* ZnMoO4 [P21/c]: DFT-HSE06 theoretical least direct gap 4.90 eV, theoretical band gap with spin-orbit coupling 4.85 eV [measured: ZnMoO4 (P2/c): optical gap 3.17 eV (at an unstated temperature, by optical absorption, on a powder of microcrystals), band gap 3.17 eV (powder, diffuse reflectance)]
* RbSrTiCl6 [#9]: DFT-HSE06 theoretical least direct gap 2.73 eV